At the WC level, LiPt2 (space group Fd-3m) shows an average volume per atom of 17 Å³/atom. In experiments on it, the volume is 18.29 Å³/atom (diffraction).
According to DFT (PBEsol), BaPd2P2 (space group I4/mmm) has an average volume per atom of 20 Å³/atom.
At the r2SCAN meta-GGA level, rock-salt InN (space group Fm-3m) shows an average volume per atom of 13 Å³/atom. Experiment gives InN (P63mc) a volume of 15.39 Å³/atom (diffraction).
At the vdW-DF-cx level, ThBi4Te (space group P4/nmm) shows an average volume per atom of 32 Å³/atom.
According to r²SCAN+rVV10, tripotassium vanadate (space group I-43m) has an average volume per atom of 17 Å³/atom. In the lab, K3VO4 (I-42m) shows a volume of 17.82 Å³/atom (diffraction).
At the r2SCAN meta-GGA level, NaTlS2 (space group I4/mcm) shows an average volume per atom of 23 Å³/atom.
At the r2SCAN meta-GGA level, ScTaNi2Sn2 (space group P-4m2) shows an average volume per atom of 18 Å³/atom.
At the r²SCAN+rVV10 level, Si2B2O7 (space group P1) shows an average volume per atom of 12 Å³/atom.
At the PET-OMAD-S (machine-learned potential) level, Cs2SnBr3I3 (space group Fmm2) shows an average volume per atom of 39 Å³/atom.
According to DFT-LDA, hexagonal zinc sulphide (initialized in the wurtzite phase) has an average volume per atom of 19 Å³/atom. As measured, ZnS (P63mc) has a volume of 19.81 Å³/atom (diffraction).
At the DFT (PBEsol) level, K2OsCl3Br3 (space group Fmm2) shows an average volume per atom of 27 Å³/atom.
According to r2SCAN meta-GGA, Na2MnGeS4 (space group I-4) has an average volume per atom of 24 Å³/atom.
At the r2SCAN meta-GGA level, NaMgVO4 (space group R-3) shows an average volume per atom of 14 Å³/atom.
At the r2SCAN meta-GGA level, Na2Nb2(P2O7)3 (space group P63/m) shows an average volume per atom of 15 Å³/atom.
At the r²SCAN+rVV10 level, Cs2CuInCl6 (space group P4/mmm) shows an average volume per atom of 26 Å³/atom.
At the r2SCAN meta-GGA level, SrIn4 (space group C2/m) shows an average volume per atom of 29 Å³/atom.